Values from experiment

| compound | conventional cell volume, measured |
|---|---|
| CePd2Ge2 (ThCr2Si2-type tetragonal, I4/mmm, Z = 2, powder XRD) | 189.1 Å³, or 18.91 Å³ per atom |
| NaCoO2 (O3-type layered, R-3m, hexagonal axes, 12 atoms per cell, 300 K, hexagonal setting, synchrotron powder XRD) | 112.5 Å³, or 9.37 Å³ per atom |
| Sr3Sn5 (Cmcm, 32 atoms per cell) | 988.9 Å³, or 30.90 Å³ per atom |
| AgH4CSN2Cl (Pbca, 80 atoms per cell, 100 K, diffraction) | 998 Å³, or 12.47 Å³ per atom |
| Na6Mg2C4SO16 (Fd-3, Z = 8, diffraction) | 2686 Å³, or 11.58 Å³ per atom |
| OsOF5 (Pnma, Z = 4, diffraction) | 415.1 Å³, or 14.82 Å³ per atom |
| SmFeSi (PbFCl type, P4/nmm, 6 atoms per cell) | 110.8 Å³, or 18.47 Å³ per atom |
| C6NF5 (C2/c, 96 atoms per cell, 298 K, diffraction) | 1170 Å³, or 12.19 Å³ per atom |
| LiMn3H6Se8O24 (R-3, hexagonal axes, 126 atoms per cell, 293 K, diffraction) | 1590 Å³, or 12.62 Å³ per atom |
| K2Se (Fm-3m, 12 atoms per cell, diffraction) | 452.3 Å³, or 37.69 Å³ per atom |
| InH3I2O8 (P-1, Z = 2, 293 K, diffraction) | 365.1 Å³, or 13.04 Å³ per atom |
| Mg4As6Rh7 (Im-3m, Z = 2, diffraction) | 524.8 Å³, or 15.43 Å³ per atom |
| CeVO4 (zircon, I41/amd, 24 atoms per cell, powder x-ray diffraction) | 352.9 Å³, or 14.70 Å³ per atom |
| SmAu2Si2 (ThCr2Si2 type, I4/mmm, 10 atoms per cell, X-ray powder diffraction) | 184.6 Å³, or 18.46 Å³ per atom |
| H3C4N3 (Pc, 20 atoms per cell, 158 K, diffraction) | 214.8 Å³, or 10.74 Å³ per atom |
| CoS2 (pyrite, Pa-3, Z = 4) | 169.6 Å³, or 14.13 Å³ per atom |
| BaFe4Sb12 (filled skutterudite, Im-3, Z = 2) | 779.2 Å³, or 22.92 Å³ per atom |
| Tb3Ni6Ga2 (Ce3Ni6Si2 type, Im-3m, 44 atoms per cell) | 703.5 Å³, or 15.99 Å³ per atom |
| Tl6SI4 (P4/mnc, 22 atoms per cell, 293 K, diffraction) | 807.3 Å³, or 36.69 Å³ per atom |
| Th3Pd5 (Th3Pd5 type, P-62m, 8 atoms per cell) | 172.6 Å³, or 21.57 Å³ per atom |
| Er2Si3Rh (P63/mmc, 24 atoms per cell) | 442.1 Å³, or 18.42 Å³ per atom |
| Ge3Zn2O8 (ordered spinel, P4332, 52 atoms per cell, X-ray diffraction) | 554 Å³, or 10.65 Å³ per atom |
| H10C2S2Br2N4O (P2/c, 42 atoms per cell, 130 K, diffraction) | 532 Å³, or 12.67 Å³ per atom |
| B5H16C4NO11 (P1, 74 atoms per cell, 120 K, diffraction) | 703 Å³, or 9.50 Å³ per atom |
| LaPdSi3 (tetragonal BaNiSn3-type, I4mm, Z = 2, 300 K, powder x-ray diffraction) | 183.2 Å³, or 18.32 Å³ per atom |
| Fe2W (hexagonal, P63/mmc, Z = 4) | 150.1 Å³, or 12.51 Å³ per atom |
| RbUO3 (Pm-3m, Z = 1, diffraction) | 80.74 Å³, or 16.15 Å³ per atom |
| Sc5Ge3 (Mn5Si3 type, P63/mcm, Z = 2, x-ray diffraction) | 321.1 Å³, or 20.07 Å³ per atom |
| K2ZnH12S2O14 (P21/c, 62 atoms per cell, diffraction) | 658.3 Å³, or 10.62 Å³ per atom |
| Na4Zr2Si3O12 (R-3c, hexagonal axes, Z = 6, diffraction) | 1583 Å³, or 12.56 Å³ per atom |
| RbLiZn2O3 (P42/mnm, Z = 4, diffraction) | 366.4 Å³, or 13.08 Å³ per atom |
| Ba5P3BrO12 (P63/m, 42 atoms per cell, 293 K, diffraction) | 710.7 Å³, or 16.92 Å³ per atom |